1. rhombohedral Ba2BiSbO6, at 2 GPa: HISS theoretical band gap 3.43 eV
2. Cu5AgP2 [P4mm]: r2SCAN+rVV10 volume 13.5 Å³ per atom
3. CeOs2Si2 [I4/mmm]: DFT-PBEsol highest zone-centre line's slope with pressure 5.95 cm⁻¹ per GPa, highest zone-centre line's Grüneisen parameter 2.62, highest Raman-active line's slope with pressure 5.95 cm⁻¹ per GPa, least Grüneisen parameter of a zone-centre line above 50 cm⁻¹ 0.87, bulk modulus under hydrostatic pressure 180 GPa, highest vibration at Γ, without the longitudinal shift 409 cm⁻¹
4. C11H12N4S2 [P-1]: hybrid DFT (HSE06) theoretical band gap 2.81 eV
5. AlB3N4 [P-4m2], +2.4% (001) biaxial strain: DFT (LDA) theoretical smallest direct gap 3.157 eV
6. C18H32CdN6O8 [C2]: r2SCAN+rVV10 bulk modulus 14 GPa
7. YSc5WO12 [P1], +1% (001) biaxial strain: DD-r2SCANH theoretical smallest direct gap 5.458 eV
8. largely disordered CaPt gate electrode on a-Al2O3: DFT (r2SCAN) (remark: a learned potential made the glass; this method failed its lab check) effective work function 3.257 eV
9. Fe2Ni5Rh4 [C2/m]: DFT (r2SCAN) magnetisation 1.17 T, spin polarisation at Fermi level -57 %
10. CrOCl [Pmmn]: r2SCAN+U+rVV10 field gradient Vzz (Cr) -2.14 ×10²¹ V/m², field gradient's asymmetry (Cr) 0.19, quadrupole coupling size (Cr) 7.76 MHz, highest NQR line (Cr) 3.90 MHz, field gradient Vzz (O) -2.14 ×10²¹ V/m², field gradient's asymmetry (O) 0.47
11. Y2PdIn [P4/mmm]: DFT (r2SCAN) mean Bader charge (Y) 1.58 e, mean Bader charge (Pd) -1.71 e, mean Bader charge (In) -1.45 e
12. Pa6UN12 [R-3]: DFT (r2SCAN) mean electron effective mass 11.00 electron masses
13. GaAs(110) with a ScGe(010) overlayer: r2SCAN+rVV10 with HSE06 band edges (remark: this method failed a lab check: a barrier's change between two metals on one substrate) electron barrier 0.870 eV, hole barrier 0.436 eV
14. Y2C electride, +0.8% (0001) biaxial strain: hybrid DFT (HSE06) volume 23.4 Å³ per atom [expt.: unstrained Y2C (R-3m): volume 22.71 Å³/atom (diffraction)]
15. Rh2UO6 [P42/mnm], CB electrons: r2SCAN+SOC (remark: The undoped crystal's own electrons and holes change the coefficient by 10 μV/K or more up to 10¹⁸ per cm³ at 300 K, up to 10²⁰ at 600 K and up to 10²¹ at 900 K, and the second set's often at heavier doping and lower temperature too. Those values, of which some even have their sign reversed, hang on the gap, and on giving electrons and holes the same relaxation time. r2SCAN usually makes a gap too narrow. HSE06 gives these bands a gap of 1.96 eV; The electrons are so heavy that they may hop rather than move in bands, which the calculation assumes) Seebeck coefficient at 900 K (doping 1e+18 per cm³) 336 μV/K, Seebeck coefficient at 900 K (doping 1e+19 per cm³) 336 μV/K, Seebeck coefficient at 900 K (doping 1e+20 per cm³) 324 μV/K, Seebeck coefficient at 900 K (doping 1e+21 per cm³) -58 μV/K
16. BaPtGe2Si [I4mm]: DFT (r2SCAN) field gradient Vzz (Ba) 4.17 ×10²¹ V/m², field gradient's asymmetry (Ba) 0.00, quadrupole coupling size (Ba) 23.8 MHz, highest NQR line (Ba) 11.9 MHz, field gradient Vzz (Ge) 10.3 ×10²¹ V/m², field gradient's asymmetry (Ge) 0.60